Task: estimate the PET-OMat-S (machine-learned potential) result for TaPd2Ni in P4/mmm (remark: without LO-TO splitting).
Answer: highest-frequency Γ mode without LO–TO splitting 210 cm⁻¹

Q: What does r²SCAN give for NbTiBaTlO6 in R3m (remark: without LO-TO splitting)?
A: The highest-frequency Γ mode without LO–TO splitting is 820 cm⁻¹.

Task: estimate the r2SCAN+rVV10 result for bismuth fluoride (BiF4) in I4/mmm (remark: has imaginary modes; without LO-TO splitting).
Answer: highest-frequency Γ mode without LO–TO splitting 469 cm⁻¹

Q: What does GGA-PBEsol give for In2CdGeSbAs3 in Cm ([010] axis strained uniaxially by -0.75%) (remark: without LO-TO splitting)?
A: The highest-frequency Γ mode without LO–TO splitting is 248 cm⁻¹.

Q: What does r²SCAN give for the Pt-Cd-Ga compound Pt2CdGa2 in P-3m1 (remark: without LO-TO splitting)?
A: The highest-frequency Γ mode without LO–TO splitting is 217 cm⁻¹.

Task: estimate the GGA-PBEsol result for the Hf-Ti-Mo-Pt compound HfTi3Mo2Pt2 in I4mm (ε_biax = +2.4% in the (110) plane) (remark: without LO-TO splitting).
Answer: highest-frequency Γ mode without LO–TO splitting 280 cm⁻¹

Task: estimate the r²SCAN result for In4PSb3 in P-4m2 (remark: without LO-TO splitting).
Answer: highest-frequency Γ mode without LO–TO splitting 274 cm⁻¹

Task: estimate the PET-OMAD-S (machine-learned potential) result for lead tin sulfide (PbSn5S6) in C2/m (remark: without LO-TO splitting).
Answer: highest-frequency Γ mode without LO–TO splitting 220 cm⁻¹

Task: estimate the r²SCAN result for LaGaTiO5 in C2/c (remark: without LO-TO splitting).
Answer: highest-frequency Γ mode without LO–TO splitting 822 cm⁻¹

Measurements on In2S3 (beta, I41/amd) find a highest zone-centre phonon of 368 cm⁻¹ (300 K, Raman).
Q: What does r2SCAN+rVV10 give for indium sulfide (In2S3) in Cmc21 (remark: without LO-TO splitting)?
A: The highest-frequency Γ mode without LO–TO splitting is 360 cm⁻¹.

Task: estimate the r²SCAN result for the Fe-Ni-Pd compound Fe2Ni3Pd in P4/mmm (remark: without LO-TO splitting).
Answer: highest-frequency Γ mode without LO–TO splitting 293 cm⁻¹

Q: What does PET-OMat-S (machine-learned potential) give for vanadium molybdenum aluminum carbide (V3Mo3Al2C4) in P-3m1 (remark: without LO-TO splitting)?
A: The highest-frequency Γ mode without LO–TO splitting is 686 cm⁻¹.

Task: estimate the r²SCAN result for strontium titanium antimonide (SrTiSb) in I4/mmm (remark: without LO-TO splitting).
Answer: highest-frequency Γ mode without LO–TO splitting 219 cm⁻¹

Q: What does Stillinger-Weber (force field) give for Hg2Zn3S5 in R3m (remark: without LO-TO splitting)?
A: The highest-frequency Γ mode without LO–TO splitting is 454 cm⁻¹.

Task: estimate the PET-OMat-S (machine-learned potential) result for CsAsN2 in Fd-3m (remark: without LO-TO splitting).
Answer: highest-frequency Γ mode without LO–TO splitting 994 cm⁻¹

Task: estimate the GGA-PBEsol result for ZnK2RbCsAs2 in R3m (remark: without LO-TO splitting).
Answer: highest-frequency Γ mode without LO–TO splitting 325 cm⁻¹

Task: estimate the r²SCAN result for high-pressure cubic palladium(II) fluoride (remark: without LO-TO splitting).
Answer: highest-frequency Γ mode without LO–TO splitting 386 cm⁻¹

Task: estimate the SevenNet-0 (machine-learned potential) result for BaSrFeSbO6 in F-43m (remark: without LO-TO splitting).
Answer: highest-frequency Γ mode without LO–TO splitting 720 cm⁻¹

Task: estimate the GGA-PBEsol result for magnesium cadmium zinc telluride (Mg2Cd2ZnTe5) in R3m (+2.25% [0001]/[1-100] shear strain) (remark: without LO-TO splitting).
Answer: highest-frequency Γ mode without LO–TO splitting 276 cm⁻¹

Q: What does r2SCAN+U give for strontium manganese oxide (Sr2Mn3O8) in C2/m (remark: without LO-TO splitting)?
A: The highest-frequency Γ mode without LO–TO splitting is 669 cm⁻¹.

Task: estimate the r²SCAN result for TaNiGa in F-43m (+1% biaxial strain in the (001) plane) (remark: without LO-TO splitting).
Answer: highest-frequency Γ mode without LO–TO splitting 269 cm⁻¹

Task: estimate the r2SCAN+rVV10 result for mercury cadmium sulfide (HgCd2S3) in Cc (remark: without LO-TO splitting).
Answer: highest-frequency Γ mode without LO–TO splitting 299 cm⁻¹

Q: What does HSE12s give for lithium magnesium zinc arsenide (Li2MgZnAs2) in P-4m2 (remark: without LO-TO splitting)?
A: The highest-frequency Γ mode without LO–TO splitting is 409 cm⁻¹.

Q: What does r²SCAN give for Au2Cu3 in I4/mmm (at 12 GPa) (remark: without LO-TO splitting)?
A: The highest-frequency Γ mode without LO–TO splitting is 236 cm⁻¹.

Q: What does MACE-MPA-0 (machine-learned potential) give for InGaS3 in P63/mmc (remark: without LO-TO splitting)?
A: The highest-frequency Γ mode without LO–TO splitting is 331 cm⁻¹.

Q: What does r2SCAN+rVV10 give for Zn3(AsO4)2·8H2O in C2/m (remark: without LO-TO splitting)?
A: The highest-frequency Γ mode without LO–TO splitting is 3492 cm⁻¹.

Q: What does GGA-PBEsol give for the Hf-Fe-Al compound Hf5Fe4Al in P4/mmm (remark: without LO-TO splitting)?
A: The highest-frequency Γ mode without LO–TO splitting is 279 cm⁻¹.

Task: estimate the r2SCAN+rVV10 result for MnC6H2O4N2·2H2O in P-1 (remark: without LO-TO splitting).
Answer: highest-frequency Γ mode without LO–TO splitting 3380 cm⁻¹

Task: estimate the MACE-MPA-0 (machine-learned potential) result for manganese germanide (Mn3Ge) in Fm-3m (remark: without LO-TO splitting).
Answer: highest-frequency Γ mode without LO–TO splitting 235 cm⁻¹

Task: estimate the r2SCAN+rVV10 result for TlSmS2 in R-3m (remark: without LO-TO splitting).
Answer: highest-frequency Γ mode without LO–TO splitting 268 cm⁻¹

Q: What does HSE give for the Ti-Ag-Zn compound TiAgZn in P-6m2 (remark: without LO-TO splitting)?
A: The highest-frequency Γ mode without LO–TO splitting is 196 cm⁻¹.

Q: What does r2SCAN+U give for thallium chromium fluoride (TlCrF4) in C2/c (remark: without LO-TO splitting)?
A: The highest-frequency Γ mode without LO–TO splitting is 618 cm⁻¹.